Formula, Symmetry, experimental value, Functional, Remark, Result
rubidium cobalt sulfide (Rb2Co3S4), "Ibam, No. 72", -, r2SCAN and HSE06, -, electronic permittivity 4.88; ionic permittivity 3.68; refractive index 2.21; birefringence 0.352; reflectance below the gap 0.142; electronic polarisability 27.6 Å³ per formula unit
alpha-BaZrF6, -, -, HSE06, -, electronic permittivity 2.40; refractive index 1.55; birefringence 0.024; reflectance below the gap 0.046; electronic polarisability 8.62 Å³ per formula unit
Zn5TeSe4, I-4m2, -, HSE06, -, electronic permittivity 6.34; refractive index 2.52; birefringence 0.007; reflectance below the gap 0.186; electronic polarisability 36.5 Å³ per formula unit
high-temperature La2WO6, -, -, r2SCAN, -, electronic permittivity 4.31; ionic permittivity 17.3; refractive index 2.08; birefringence 0.020; reflectance below the gap 0.122; electronic polarisability 17.0 Å³ per formula unit
scandium indium tin fluoride (ScInSnF6), "P3m1, No. 156", -, r2SCAN and r2SCAN+rVV10, -, electronic permittivity 3.11; refractive index 1.76; birefringence 0.095; reflectance below the gap 0.076; electronic polarisability 14.7 Å³ per formula unit; highest polar longitudinal frequency 568 cm-1
bismuth telluride (Bi2Te3), "R-3m, No. 166", "Bi2Te3 (phase not stated): electronic permittivity 85 (in the basal plane, 15 K, infrared reflectance)", r2SCAN, a coarse k-mesh leaves it low, electronic permittivity 22.7
TiSn7O16, Immm, -, r2SCAN, -, electronic permittivity 4.37; ionic permittivity 11.4; refractive index 2.09; birefringence 0.127; reflectance below the gap 0.125; electronic polarisability 36.0 Å³ per formula unit
CaGaSbO5, "C2/c, No. 15", -, HSE06, -, electronic permittivity 3.34; refractive index 1.83; birefringence 0.040; reflectance below the gap 0.086; electronic polarisability 10.7 Å³ per formula unit
copper manganese titanium oxide (Cu2MnTi2O8), "C2/m, No. 12", -, "HSE06, on the structure from r2SCAN+U", -, electronic permittivity 5.31
BaTe4O9, C2/c, -, HSE06, -, electronic permittivity 3.89; refractive index 1.97; birefringence 0.180; reflectance below the gap 0.107; electronic polarisability 28.1 Å³ per formula unit
Sr3TeS2, "P-3m1, No. 164", -, HSE06, -, electronic permittivity 4.67; refractive index 2.16; birefringence 0.023; reflectance below the gap 0.135; electronic polarisability 23.8 Å³ per formula unit
K2InP2S7, "C2/m, No. 12", -, HSE06, -, electronic permittivity 4.08; refractive index 2.02; birefringence 0.254; reflectance below the gap 0.114; electronic polarisability 36.8 Å³ per formula unit
yttrium iridium oxide (Y6IrO12), "R-3, No. 148", -, HSE06, -, electronic permittivity 4.57; refractive index 2.14; birefringence 0.068; reflectance below the gap 0.132; electronic polarisability 33.2 Å³ per formula unit
CaNi(CO3)2, "R-3, No. 148", -, r2SCAN+U and HSE06, -, electronic permittivity 2.90; ionic permittivity 4.59; refractive index 1.70; birefringence 0.207; reflectance below the gap 0.068; electronic polarisability 9.76 Å³ per formula unit
Sn2SeS3, "Cm, No. 8", -, HSE06, -, electronic permittivity 6.95; refractive index 2.64; birefringence 0.499; reflectance below the gap 0.203; electronic polarisability 22.8 Å³ per formula unit
barium niobium oxide (BaNbO3), "P63/mmc, No. 194", -, HSE06, -, electronic permittivity 5.60; refractive index 2.37; birefringence 0.537; reflectance below the gap 0.165; electronic polarisability 10.5 Å³ per formula unit
β-YF3, -, "electronic permittivity 2.289 (along a, 295 K, polarized infrared reflectance), refractive index 1.46 (at 2500 nm)", HSE06, -, electronic permittivity 2.47; refractive index 1.57; birefringence 0.036; reflectance below the gap 0.050; electronic polarisability 3.76 Å³ per formula unit
bismuth nickel rhodium oxide (BiNiRhO6), "P42nm, No. 102", -, r2SCAN+U and PBEsol+U, -, electronic permittivity 16.8; ionic permittivity 16.4; refractive index 4.09; birefringence 0.070; reflectance below the gap 0.369; electronic polarisability 20.7 Å³ per formula unit
IrPTe, "P213, No. 198", -, HSE06, -, electronic permittivity 14.8; refractive index 3.85; birefringence 0.000; reflectance below the gap 0.345; electronic polarisability 10.9 Å³ per formula unit
Sr3LaZnRuO8, "Amm2, No. 38", -, r2SCAN and HSE06, has imaginary modes, electronic permittivity 4.53; refractive index 2.13; birefringence 0.037; reflectance below the gap 0.130; electronic polarisability 25.0 Å³ per formula unit; highest polar longitudinal frequency 771 cm-1
KDy2Cl7, P21/c, -, r2SCAN and r2SCAN+rVV10, -, electronic permittivity 3.00; ionic permittivity 4.00; refractive index 1.73; birefringence 0.090; reflectance below the gap 0.072; electronic polarisability 25.4 Å³ per formula unit
cesium titanium fluoride (Cs2TiF6), "P-3m1, No. 164", -, r2SCAN, -, electronic permittivity 2.36; ionic permittivity 4.73; refractive index 1.54; birefringence 0.029; reflectance below the gap 0.045; electronic polarisability 12.4 Å³ per formula unit
Zn2SiO4 phase II, -, -, r2SCAN, -, "electronic permittivity 3.22; lowest optical vibration at Γ 105 cm⁻¹; highest vibration at Γ, with the longitudinal shift 990 cm⁻¹"
samarium copper oxide (SmCuO2), "R-3m, No. 166", -, r2SCAN, -, electronic permittivity 4.66; ionic permittivity 6.62; refractive index 2.16; birefringence 0.151; reflectance below the gap 0.135; electronic polarisability 8.65 Å³ per formula unit
yttrium scandium nitride (Y2ScN3), "P-3m1, No. 164", -, HSE06, -, electronic permittivity 8.23; refractive index 2.87; birefringence 0.011; reflectance below the gap 0.233; electronic polarisability 13.7 Å³ per formula unit
tungsten molybdenum telluride (WMo2Te6), "P3m1, No. 156", -, HSE06, -, electronic permittivity 13.6; refractive index 3.68; birefringence 1.555; reflectance below the gap 0.328; electronic polarisability 46.1 Å³ per formula unit
hafnium zirconium oxide (HfZr3O8), "P-1, No. 2", -, HSE06, -, electronic permittivity 4.47; refractive index 2.11; birefringence 0.083; reflectance below the gap 0.128; electronic polarisability 18.0 Å³ per formula unit
barium dysprosium oxide (Ba3Dy4O9), "R32, No. 155", -, HSE06, -, electronic permittivity 3.71; refractive index 1.93; birefringence 0.022; reflectance below the gap 0.100; electronic polarisability 30.8 Å³ per formula unit
barium iron fluoride (BaFeF4), "Cmc21, No. 36", -, "HSE06, on the structure from r2SCAN+rVV10", -, electronic permittivity 2.40
rock salt AgCl, "Fm-3m, No. 225", electronic permittivity 4 (square of refractive index), B3LYP, -, electronic permittivity 3.99
K3MoO(SH)S3, "Pmn21, No. 31", -, HSE06, -, electronic permittivity 3.42; refractive index 1.85; birefringence 0.120; reflectance below the gap 0.089; electronic polarisability 25.7 Å³ per formula unit
Al3CrO6, Pc, -, HSE06, -, electronic permittivity 3.56; refractive index 1.89; birefringence 0.026; reflectance below the gap 0.094; electronic polarisability 9.69 Å³ per formula unit